DFT results

crystal & space group & case & method & remark & result & measured \\
\hline
LuTeCl & Pmmn & - & r2SCAN+rVV10 & - & mean Bader charge (Lu) 1.93 e; mean Bader charge (Te) -1.18 e; mean Bader charge (Cl) -0.74 e & - \\
VNiAu & I4mm & - & r2SCAN+SOC & - & magnetic anisotropy constant 3.24 MJ/m³; magnetic anisotropy energy 0.84 meV per magnetic atom & - \\
B2 thallium(I) bromide & - & - & r2SCAN & - & isotropic shear modulus 10.2 GPa; isotropic Young's modulus 27.0 GPa; isotropic Poisson's ratio 0.317; elastic constant C11 42.2 GPa; elastic constant C12 15.8 GPa; elastic constant C13 15.8 GPa & shear modulus 8.79 GPa (CsCl type, single crystal, 300 K, Hill average of single-crystal constants, ultrasonic pulse), Young's modulus 23 GPa, Poisson's ratio 0.324 (CsCl type, single crystal, 293 K, Hill average of single-crystal constants, ultrasonic pulse), C11 37.6 GPa (cubic, single crystal, 298 K), C12 14.8 GPa (single crystal, 293 K, ultrasonic) \\
AlGe & Cm & - & r2SCAN & - & mean Bader charge (Al) 1.68 e; mean Bader charge (Ge) -1.68 e & - \\
Ba$_{2}$TiSe$_{4}$ & P2$_{1}$/m & (0 1 0) surface, outermost layer Se, subsurface Ba$_{2}$TiSe$_{2}$, from the bulk band edges & r2SCAN+rVV10 & - & surface ionization energy 5.86 eV & - \\
CmFeAsO & P4/nmm & - & r2SCAN & - & energy above hull 0.0 meV/atom; cohesive energy 5.41 eV/atom; density 9.62 g/cm³; net moment 0.00 μB per formula unit; formation energy with spin-orbit coupling -1.856 eV/atom & - \\
NbPdGa & P6$_{3}$/mmc & - & r2SCAN & - & interband ε2 (3 eV) 12; interband ε2 (5 eV) 11 & - \\
CaAl$_{2}$(NH$_{2}$)$_{8}$ & Pc & - & r2SCAN+rVV10 shifted to the HSE06 gap & - & refractive index at long wavelengths 1.61; electronic permittivity 2.59; refractive index at 589 nm 1.63; birefringence at long wavelengths 0.026; birefringence at 589 nm 0.031; Abbe number 46 & - \\
EuGe2-type barium disilicide & - & - & rMS-RPBEl & - & volume 25.7 Å³/atom & volume 25.20 Å³/atom (diffraction) \\
Os$_{3}$Sn/amorphous ZrO$_{2}$ gate stack & - & - & r2SCAN & a learned potential made the glass; this method failed a lab check: effective work function on HfO₂ & effective work function 4.40 eV & - \\
Mg2CoIr5B2 & P4/mbm & - & r2SCAN & - & rms displacement at 298 K (B, c) 0.063 Å; rms displacement at 298 K (B, perpendicular to c) 0.077 Å & - \\
amorphous Al62Mg23Na15 oxide & - & - & r2SCAN & a learned potential made the glass & static dielectric constant 7.744 & - \\
Ti$_{3}$RhNi$_{2}$ & P4/mmm & - & SevenNet-l3i5 (machine-learned potential) & without LO-TO splitting & highest zone-center phonon 274 cm-1 & - \\
CrTaSe$_{4}$ & P2/m & - & HSE06 & - & calculated band gap 0.00 eV & - \\
Y3CuGeSe7 & P63 & - & r2SCAN & - & field gradient Vzz (Y) -5.06 ×10²¹ V/m²; field gradient's asymmetry (Y) 0.62; field gradient Vzz (Cu) 7.95 ×10²¹ V/m²; field gradient's asymmetry (Cu) 0.00; quadrupole coupling size (Cu) 42.3 MHz; highest NQR line (Cu) 21.2 MHz & - \\
barium dititanate & Pnma & uniaxially strained by +0.8% along [010] & rigid-ion Morse (force field) & - & volume 13.8 Å³/atom & unstrained BaTi2O5 (C2): volume 12.70 Å³/atom (293 K, diffraction) \\